DFT results

Q: What does r2SCAN give for a defect pair of a F interstitial and substitutional F on the O site (F_i–F_O) in monoclinic zirconia (remark: F_O–F_i(+2) can rearrange into a lower defect; F_O–F_i can rearrange into a lower defect; F_i(+1) can rearrange into a lower defect; F_i can rearrange into a lower defect)?
A: The association energy (> 0 is attractive) for F_O^• + F_i^• -> (F_O–F_i)^•• is -0.04 eV.

Task: estimate the PBEsol result for BeInAlTeSe3 (space group No. 1) (remark: doubtful).
Answer: static ε_r 10.7

Q: What does r²SCAN+rVV10 give for La2AlSe5 (space group No. 1)?
A: The average volume per atom is 26.3 A^3/atom.

Task: estimate the r2SCAN result for Sc5IrZn4 (space group P4/mmm).
Answer: shear modulus 34.3 GPa, tensile modulus 91.8 GPa, Poisson's ratio 0.34, volumetric mass density 6.24 g/cm3, K 95.0 GPa and universal elastic anisotropy (A_U) 11

Q: What does r2SCAN give for GaAl2Si2C2N3 (space group Imm2)?
A: The volumetric mass density is 3.86 g/cm3 and the cohesive energy (E_coh) is 5.75 eV/atom.

Experimentally, CaSiO3 (P-1) has a volume of 13.36 Å³/atom (diffraction).
Q: What does r2SCAN give for calcium metasilicate-walstromite?
A: The average volume per atom is 12.5 A^3/atom.

Q: What does PBEsol give for AlB2-type NbB2 (space group P6/mmm) (+3.6% shear strain between [11-20] and [0001])?
A: The lowest zone-center optical phonon frequency (negative if imaginary) is 413.9 1/cm.

Task: estimate the r2SCAN result for MgAu3In5 (space group No. 15).
Answer: formation enthalpy -0.37 eV/atom

Task: estimate the r2SCAN result for CsK2OsO4 (space group No. 119).
Answer: distance between the nearest osmium and oxygen atoms 1.84 Å, distance between the nearest potassium and oxygen atoms 2.71 Å and distance between the nearest cesium and oxygen atoms 3.01 Å

Task: estimate the r²SCAN+rVV10 result for La2SnSe (space group No. 141).
Answer: ε_1 at 633 nm 4.8 and optical dielectric constant (imaginary part, 633 nm) 8.8

Q: What does r2SCAN give for Sc6Cu5Zn (space group No. 65)?
A: The unscreened Drude plasma energy is 4.64 eV, the lowest of the three principal unscreened plasma energies is 4.56 eV, the energy of the lowest plasmon mode is 13.06 eV, the plasmonic FOM (−Re ε/Im ε) at 633 nm is 0.24, the solar energy absorption of an opaque layer is 42 % and the light transmittance τ_v of a 10 nm layer is 50 %.

Task: estimate the r²SCAN with HSE06 band edges result for Ge vacancy in Ca2Ge (space group Pnma) (remark: further charges may be stable).
Answer: number of unpaired electrons in the +2 charge state 0.00, number of unpaired electrons in the +1 charge state 1 and number of unpaired electrons in the 0 charge state 2

Q: What does r²SCAN+U give for Mg2CoTa2O8 (space group C2/c) (at 600 K)?
A: The cubic anharmonic force as a percentage of the harmonic force at classical thermal displacements is 21, the percentage share of four-phonon interactions in the scattering of heat-conducting phonons is 10 and the Wigner coherence term as a percentage of total κ_L is 29.

Q: What does r²SCAN shifted to the HSE06 gap give for K2Ti(IO3)6 (space group No. 148)?
A: The static refractive index n(0) is 2.03, the optical permittivity ε_opt is 4.14, the n(589 nm) is 2.10, the zero-frequency electronic birefringence Δn(0) is 0.046, the 589 nm birefringence is 0.040 and the constringence is 21.

Task: estimate the r2SCAN result for Sr2Ag3Al4Sn (space group P-4m2).
Answer: Bader volume averaged over Sr sites 19.7 Å³, Bader volume averaged over Ag sites 30.2 Å³, Bader volume averaged over Al sites 16.0 Å³ and Bader volume averaged over Sn sites 32.4 Å³

Q: What does r²SCAN+U+rVV10 give for VHBr4 (space group No. 15)?
A: The in-plane hole mass is 1.6 mₑ, the hole DOS mass m_dh is 4.0 mₑ, the valence band effective density of states N_v at 300 K is 2e+20 per cm³, the valence-band separation E_v1 − E_v2 within the VBM spin channel is 0.06 eV and the splitting between the highest spin-up and highest spin-down valence states is 0.49 eV.

Q: What does r2SCAN give for YScAsSe (space group No. 160)?
A: The shear modulus is 52.4 GPa, the tensile modulus is 130 GPa, the Poisson's ratio is 0.24, the volumetric mass density is 5.27 g/cm3, the K is 82.0 GPa and the universal elastic anisotropy (A_U) is 0.09.

Task: estimate the r2SCAN result for largely disordered Al3Zr on amorphous Al2O3 with 7 O/nm² between them (remark: a learned potential made the glass).
Answer: vacuum work function of the separated metal slab 4.101 eV

Q: What does optB88-vdW give for TaTiMo2 (space group No. 12)?
A: The computed E_g is 0.00 eV.

Q: What does r2SCAN give for ThHfN2 (space group No. 141)?
A: The volumetric mass density is 12.59 g/cm3, the energy above the convex hull of competing phases is 220 meV per atom, the cohesive energy (E_coh) is 7.07 eV/atom and the DOS(E_F) is 0.43 per eV per atom.

Q: What does r2SCAN give for MgZn2BeO4 (space group No. 121) (remark: signs depend on the cell's orientation)?
A: The second-order non-linear optical coefficient d14 is 2.16 pm/V.

Q: What does r2SCAN give for interfacial phosphorus impurity on germanium lattice sites, NiGe(212) on Ge(001) (1.55×10¹⁴ per cm²) (remark: the Fermi level reaches a band edge; an idealized interface; this method failed its lab check)?
A: The Φ_Bn is 0.34 eV and the p-type Schottky barrier height is 0.02 eV.

Task: estimate the HSE06 result for LiPa3O8 (space group No. 221).
Answer: computed E_g (direct) 4.35 eV, computed fundamental gap including spin–orbit effects 4.08 eV, volumetric mass density 9.27 g/cm3 and energy above the convex hull of competing phases -28 meV per atom

Q: What does r2SCAN give for MgAg3Zn2 (space group No. 65)?
A: The interband ε_2 at 0.5 eV is 99, the interband ε_2 at 0.75 eV is 48, the interband ε_2 at 1 eV is 14, the interband ε_2 at 1.25 eV is 6.2, the interband ε_2 at 1.5 eV is 4.1 and the interband ε_2 at 2 eV is 7.5.

Q: What does r²SCAN+rVV10 give for PtAuSe4 (space group No. 12)?
A: The intraband plasma frequency is 4.78 eV, the Fermi velocity v_F (rms) is 7.54 ×10⁵ m/s, the product of resistivity and mean free path is 17.1 ×10⁻¹⁶ Ω m², the plasma frequency along the direction where it is lowest is 2.53 eV, the ω_p,max is 5.85 eV and the resistivity–mean free path product along the best axis is 12.0 ×10⁻¹⁶ Ω m².

Task: estimate the r2SCAN result for YScSn (space group No. 139).
Answer: electronic density of states N(E_F) with SO coupling 0.62 per eV per atom

Task: estimate the r2SCAN result for Ca2Ni3Cu (space group R-3m).
Answer: density of states at the Fermi energy 0.71 per eV per atom

Task: estimate the r2SCAN result for the (310) ditantalum nitride surface (space group No. 136).
Answer: surface energy γ 2.59 J/m^2

Task: estimate the HSE06+BSE result for BaCdH4F8 (space group No. 22).
Answer: E_b (lowest direct exciton) 1.784 eV, first bright exciton energy E_X 6.289 eV and refractive index at λ = 589 nm from the Bethe–Salpeter equation 1.491

Task: estimate the r²SCAN+U result for ErCrO4 (space group No. 98).
Answer: average frequency weighted by the Er partial VDOS 130 1/cm, average frequency weighted by the Cr partial VDOS 405 1/cm and average frequency weighted by the O partial VDOS 427 1/cm

Q: What does r²SCAN+rVV10 give for La2SbP (space group No. 166)?
A: The E_F-referenced center of mass of the occupied Sb 5p partial DOS is -1.46 eV, the occupation n_3p per P atom is 4.0 and the E_F-referenced center of mass of the occupied P 3p partial DOS is -1.92 eV.

Task: estimate the r2SCAN result for Y2NiRh4B4 (space group No. 69).
Answer: hyperbolic spectral bandwidth Δ(ħω) 0.00 eV and mean interband ε″ (800–2500 nm) 27